Calculated properties

Ta2AlC MAX phase (space group P63/mmc) / vdW-DF3-opt2 / isotropic shear modulus 126 GPa / isotropic Young's modulus 312 GPa / isotropic Poisson's ratio 0.241 / elastic constant C11 347 GPa / elastic constant C12 120 GPa / elastic constant C13 134 GPa [experiment: shear modulus 121 GPa (211 MAX phase), Young's modulus 292 GPa (polycrystal, experiment), Poisson's ratio 0.2 (211 MAX phase)]
molybdenum (Mo) / r²SCANh / isotropic shear modulus 138 GPa / isotropic Young's modulus 357 GPa / isotropic Poisson's ratio 0.291 / elastic constant C11 520 GPa / elastic constant C12 167 GPa / elastic constant C13 167 GPa [experiment: shear modulus 123 GPa (treated as isotropic solid), Young's modulus 329 GPa (wire), Poisson's ratio 0.293 (bcc), C11 460 GPa (single crystal, 293 K, ultrasonic), C12 176 GPa (bcc)]